BaCaZnBi2 [Cmc21], +1% biaxial strain in the (001) plane by r2SCAN -> lattice constant a 4.818 Å, lattice constant b 18.79 Å, lattice constant c 7.475 Å, density 6.487 g/cm³, mean distance to the nearest neighbour 3.083 Å, shortest distance from Ca to its first shell of neighbours 3.241 Å
PuRu [Pm-3m], (110) face, 7.0 Å slab by PBEsol (remark: doubtful) -> work function 3.26 eV
Cs₃TeSe [P-6] by r2SCAN+rVV10 -> mean electron mass 0.43 m_e
BNbO4 [F-43m] by PBEsol -> volume 18.2 Å³/atom; vs expt.: BNbO4 (I41/amd): volume 8.81 Å³/atom (diffraction)
Ca3Pd3TlPb2 [Amm2] by r2SCAN -> reflectance (450 nm) 51 %, reflectance (550 nm) 59 %, reflectance (633 nm) 63 %, reflectance (650 nm) 63 %
V₆Mo₃Cr [P2₁/m] by r2SCAN -> log moment slope with log volume 11.4, hydrostatic bulk modulus 167 GPa
amorphous Si56Li29Y15 oxide by r2SCAN+rVV10 (remark: a learned potential made the glass) -> density 2.95 g/cm³
Y₄CdAuZn₂ [Pmm2], +0.75% (100) biaxial strain by r2SCAN -> volume 23.7 Å³/atom